Simulation summary

r2SCAN+rVV10 run on SnGa2BeP4 (#82) finished: shear modulus = 56 GPa, Young's modulus = 138 GPa
r2SCAN run on YPd8 (I4/mmm) finished: unscreened plasma energy of free electrons = 4.73 eV, least unscreened plasma energy over polarisations = 4.67 eV, lowest plasmon = 8.70 eV, plasmonic quality −ε1/ε2 at 633 nm = 0.48, sunlight absorbed by an opaque piece = 36 %, daylight through a 10 nm film = 29 %
r2SCAN+U run on K3MgV2F9 (P-3m1) finished: electrons per atom (filled shells, K 3p) = 6.0, band centre from the valence band top (filled shells, K 3p) = -14.33 eV, electrons per atom (filled shells, V 3d) = 3.4, band centre from the valence band top (filled shells, V 3d) = -0.81 eV, electrons per atom (filled shells, F 2p) = 5.7, band centre from the valence band top (filled shells, F 2p) = -6.14 eV
r2SCAN run on Au2RhHf (#129) finished: electrons per atom (filled shells, Hf 5d) = 2.9, band centre from the Fermi level (filled shells, Hf 5d) = -3.14 eV, electrons per atom (filled shells, Rh 4d) = 8.3, band centre from the Fermi level (filled shells, Rh 4d) = -2.58 eV, electrons per atom (filled shells, Au 5d) = 9.6, band centre from the Fermi level (filled shells, Au 5d) = -5.00 eV
r2SCAN+rVV10 with HSE06 band edges run on cubic GaAs (110) grown on tetragonal AlInAs2 (112) [zincblende (110)], fit 2 (remark: not checked against measurements) finished: valence offset (film less substrate) = 0.19 eV, conduction offset (film less substrate) = 0.10 eV
r2SCAN with HSE06's shift run on amorphous Ge37Si24Se39 (remark: a learned potential made the glass) finished: refractive index at 1550 nm = 3.679
r2SCAN+rVV10 run on LaBiS (P4/nmm) finished: mean interband ε2 from 800 to 2500 nm = 7.8
vdW-DF3-opt1 run on Rb4HCl2Br (#10), -0.5% uniaxial strain along [100] finished: volume = 34.1 Å³/atom
r2SCAN+rVV10 run on MgZrO3 (R3c) finished: shear modulus = 89 GPa, Young's modulus = 227 GPa
r2SCAN+rVV10 run on KNa3Cd2Bi2O (Immm) finished: volume = 24.5 Å³/atom
HSE06+D3 run on C6H4F8N2O6 (P-1), at 1 GPa finished: volume = 10.1 Å³/atom; vs experiment: C6H4F8N2O6 (P-1) at ambient pressure: volume = 11.69 Å³/atom (293 K, diffraction)
r2SCAN with HSE06's shift run on amorphous Sb16Ge15Sn7Se62 (remark: a learned potential made the glass; this method failed a lab check: Tauc gap, between like materials) finished: calculated Tauc gap = 1.561 eV
r2SCAN run on InTiSrSi2 (#2) finished: volume = 22.0 Å³/atom
optB88-vdW run on FeMnGe (#59), +1.6% biaxial strain in the (001) plane finished: net magnetic moment = 1.60 μB/atom
r2SCAN run on Ga4Co3 (#166), (10-11) face, outermost layer Ga, subsurface Co, Ga, Co, Ga and Co finished: surface energy = 1.60 J/m2
r2SCAN run on ScPdAs (Pnma) finished: formation energy = -1.21 eV/atom
LAK run on W5Nb (#164) finished: volume = 16.8 Å³/atom
r2SCAN+U run on V4Cs2O9 (#84), at 600 K finished: median free path (heat carriers) = 1.2 nm, median speed (heat carriers) = 1.8 km/s, median lifetime (heat carriers) = 0.69 ps
HSE06 run on PaAgFrSe3 (#63) finished: calculated band gap = 2.62 eV
r2SCAN+U run on UCs2TeI5 (#107) finished: mean Bader charge (Cs) = 0.85 e, mean Bader charge (U) = 1.91 e, mean Bader charge (Te) = -0.70 e, mean Bader charge (I) = -0.58 e
r2SCAN run on RuCuF6 (#2), at 300 K finished: frequency below which heat is carried (50%) = 61 cm-1, frequency below which heat is carried (90%) = 175 cm-1
r2SCAN+rVV10 run on TaBa2Se2S2 (#139) finished: shear modulus = 33.4 GPa, Young's modulus = 85.5 GPa, Poisson ratio = 0.28, density = 5.96 g/cm³, hydrostatic bulk modulus = 63.9 GPa, universal anisotropy index = 0.89
LDA run on CdZn2Au8 (#12) finished: density of states within about 0.4 eV of the Fermi level = 0.263 states/eV per atom
r2SCAN run on Zn6Ti5Zr (#71) finished: volume = 15.8 Å³/atom
r2SCAN+D3(BJ) run on C6H4ClNO (#4), +1% biaxial strain in the (100) plane finished: calculated smallest direct gap = 0.925 eV
r2SCAN+rVV10 with HSE06 band edges run on Hg2MgS3 (#36), vacancy on the Hg sublattice (remark: further charges may be stable) finished: unpaired electrons (charge +4) = 0.00, unpaired electrons (charge +3) = 1, unpaired electrons (charge +2) = 0.00, unpaired electrons (charge 0) = 0.00, unpaired electrons (charge -2) = 0.00
r2SCAN run on Ga3Rh2Sr (#191) finished: bulk modulus = 109 GPa
r2SCAN run on Dy5S7 (#12), (101) face, outermost layer S, subsurface S, S and Dy finished: outer atoms move out from slab middle (S) = -0.26 Å
r2SCAN+rVV10 run on Cd2TlCs2Cl7 (#139) finished: field gradient Vzz (Cs) = -1.61 ×10²¹ V/m², field gradient's asymmetry (Cs) = 0.00, quadrupole coupling size (Cs) = 0.134 MHz, highest NQR line (Cs) = 0.029 MHz, field gradient Vzz (Tl) = 0.22 ×10²¹ V/m², field gradient's asymmetry (Tl) = 0.00
LAK run on AlZnRhIr (#216), -1.6% biaxial strain in the (110) plane finished: density of states within about 0.2 eV of the Fermi level = 0.227 states/eV per atom, mean Fermi velocity = 10.02 10⁵ m/s
r2SCAN+rVV10 run on Sr2SnBi4 (P-4m2) finished: mean interband ε2 from 800 to 2500 nm = 13
G₀W₀@r2SCAN (with r2SCAN's spin-orbit coupling added) run on In2AsP (#115) finished: calculated least direct gap by G0W0 with spin-orbit coupling = 0.74 eV, calculated excess of the least direct gap over the band gap by G0W0 with spin-orbit coupling = 0.00 eV